Computed values

According to r²SCAN, ScZr2N2 (Immm) has a crystallographic density Dx of 5.84 g/cc, a formation energy ΔEcp relative to the most competing phases of 107 meV atom⁻¹, a cohesive energy of the solid of 6.60 eV atom⁻¹ and an electronic DOS g(EF) of 0.57 per eV per atom.
At the r²SCAN level, SrPdCu (P-6m2, #187) (remark: metallic, and in good metals electrons carry most of the heat) shows a B/G of 2.39, a longitudinal acoustic velocity of 3.88 km s⁻¹, a transverse speed of sound of 2.01 km s⁻¹, a mean sound velocity vm of 2.25 km s⁻¹, a θD of 237 K and a minimum lattice thermal conductivity of 0.55 W/m·K.
At the WC level, YNbO4 (Cmcm) shows a calculated band gap of 4.22 eV. Experiment gives YNbO4 (C2/c) a band gap of 4.1 eV (powder, absorption edge and luminescence excitation).
According to r2SCAN+rVV10, Ag12Zn12In11NbSe36 (Cm, #8) (remark: the magnetic order is undecided) has a maximum atomic magnetic moment μ_max of 1.13 μ_B, a volume magnetization μ0M of 0.01 T and a min(E_non-FM) − EFM of 0.0 meV per magnetic atom.
At the r2SCAN+rVV10 level, amorphous Si30N17O10H43 (mass density 2.040 g cm⁻³) (remark: a learned potential made the glass) shows a harmonic heat capacity at 100 K of 0.295 J/(g K), a harmonic heat capacity at 150 K of 0.461 J/(g K), a harmonic heat capacity at 200 K of 0.618 J/(g K), a harmonic heat capacity at 250 K of 0.768 J/(g K), a harmonic heat capacity at 300 K of 0.903 J/(g K) and a harmonic heat capacity at 400 K of 1.12 J/(g K).
According to r2SCAN shifted to the HSE06 gap, CuRhF6 (R-3) has a calculated absorption edge offset above Eg of 0.00 eV, an energy at which direct absorption first reaches 10 per micrometre of 1.12 eV, a direct-transition absorption coefficient α(589 nm) of 47 per μm and a photovoltaic efficiency limit of a 0.5 μm film from direct optical transitions of 29.8 %.
According to r²SCAN, TeSO4 (Cc, #9) has a hole eff. mass (14° from ab-plane normal) of 1.7 m_0, a hole mass 14° off the a-axis of 3.4 m_0 and an effective hole mass parallel to b of 17 m_0.
At the r²SCAN level, La3YIr2 (C2/m, #12) shows an electronic density of states N(EF) with SO coupling of 0.76 per eV per atom and a cohesive energy with SOC of 5.40 eV atom⁻¹.
According to HSE06, a neutral V_O center (site 1 of 2) in ZnAl2SnO6 (R3, #146) (40-atom cell) has a calculated widest DOS gap near the Fermi level EF of 2.994 eV and a calculated energy gap between occupied and unoccupied states of 2.994 eV.
According to r²SCAN, La2Zn5Si3 (P-4m2, #115) has a 400–700 nm absorption cross section per volume of a sphere in water in the small-particle limit of 12 μm²/μm³ and a 700–1350 nm absorption cross section per volume of a sphere in water in the small-particle limit of 3.7 μm²/μm³.
At the r²SCAN level, the amorphous La0.7Ti0.3O1.41N0.16/GaN interface (remark: a learned potential made the glass) shows a density of the insulating layer of 5.405 g/cc and a gate dielectric optical permittivity ε_opt of 4.403.
At the rev-vdW-DF2 level, MnPSe4 (C2/m, #12) shows a volume per atom of 20.9 Å3/atom.
At the MN15-L level, B2SbAs (P3m1, #156) shows a calculated band gap of 0.73 eV.
According to HSE06, C22H24N2O18 (P-1, #2) has a calculated Eg (direct) of 4.15 eV and a calculated SOC-corrected band gap of 4.15 eV.
At the r²SCAN level, CrMn2FeN (P4/mmm, #123) shows a DOS(EF) of 0.65 per eV per atom.
According to PBEsol, CuZnScSe3 (Cm, #8) has a lowest q = 0 optical phonon frequency ν_opt (minus sign if imaginary) of 39.01 cm-1.
At the r2SCAN+SOC level, UAsTe (P4/nmm, #129) shows an electronic DOS in a window of about ±0.2 eV centered on the Fermi energy of 1.011 states/eV per atom, a largest on-site spin moment of 2.273 μ_B and a maximum absolute local orbital moment of 1.375 μ_B. Measurements on UAsTe (I4/mmm) find an ordered moment of 1.59 μB (for U, 4.2 K, neutron powder diffraction).
At the r²SCAN level, ScGa2 (Imma) shows a net spin moment of 0.00 μB per atom.
At the r²SCAN level, the (10-11) surface of NiCuSb2 (P-3m1) (ending in half a plane of Ni over Sb) shows a surface energy of 0.89 J m⁻².
At the r²SCAN level, a Ba2Ge(100) slab (Pnma, #62) (Ba termination above Ba) shows a work function φ of 1.87 eV.
At the r²SCAN level, FeNi4Rh (Amm2, #38) shows a volume dependence of the magnetic moment, ∂ln m/∂ln V of 0.50 and a bulk modulus of 218 GPa.
According to r2SCAN+U, CsRb2Mo3F12 (R-3m) has a volume per atom of 18.9 Å3/atom.
At the r²SCAN level, the (010) surface of ZnBeSe2 (Pna21) (ending in Se over ZnBe, pattern: 1 of 2 that end so, from the bulk band edges) shows a VBM depth below vacuum of 5.99 eV.
At the r²SCAN level, BaAl4O7 (Pnma) shows a barium electric field gradient (Vzz) of -9.27 ×10²¹ V/m², a quadrupole asymmetry parameter for barium of 0.35, a Ba quadrupolar coupling constant CQ (absolute value) of 52.9 MHz and a highest nuclear quadrupole resonance frequency of barium of 27.0 MHz.
According to PBEsol, TiTaN (P4/mmm, #123) has a formation energy from the elements of -1.22 eV atom⁻¹.
According to r2SCAN+rVV10, BaAg2Se2 (C2/c, #15) has a bulk elastic modulus of 43 GPa.
According to r2SCAN+rVV10, amorphous Ta41Hf33Ge26 oxide (remark: a learned potential made the glass) has a harmonic heat capacity at 100 K of 0.135 J/(g K), a harmonic heat capacity at 150 K of 0.198 J/(g K), a harmonic heat capacity at 200 K of 0.247 J/(g K), a harmonic heat capacity at 250 K of 0.284 J/(g K), a harmonic heat capacity at 300 K of 0.313 J/(g K) and a harmonic heat capacity at 400 K of 0.351 J/(g K).
At the DSH level, CdHe2SnF6 (Fm-3m, #225) shows a calculated smallest valence-to-conduction band gap at the same k-point of 10.28 eV.
At the HSE06 level, Sr2Pb2DyCu3O8 (P4/mmm, #123) (remark: 4f levels left out) shows a calculated band gap of 2.21 eV.
At the HSE06 level, Hf2ZrN (Immm, #71) (on the lattice of Hf2TiN) shows an electronic DOS in a window of about ±0.2 eV centered on the Fermi energy of 0.361 states/eV per atom and an average Fermi velocity of 5.190 10⁵ m/s.
At the r²SCAN level, AcAlNpO6 (P312, #149) shows an effective density of states in the valence band at 300 K of 1.1e+21 cm^-3, a separation of the two highest valence bands in the VBM spin channel of 0.67 eV and an absolute VBM↑–VBM↓ separation of 0.50 eV.
At the r2SCAN+rVV10 level, KGdMgSe3 (Cmcm, #63) shows an occupied Se 4p band center relative to the valence band maximum of -1.50 eV.